- TlInS2 (P63/mmc, Z = 2, diffraction): cell volume (measured) 187.4 Å³
- ScNi6Ge6 (P6/mmm, Z = 4, single crystal, X-ray diffraction): cell volume (measured) 697.4 Å³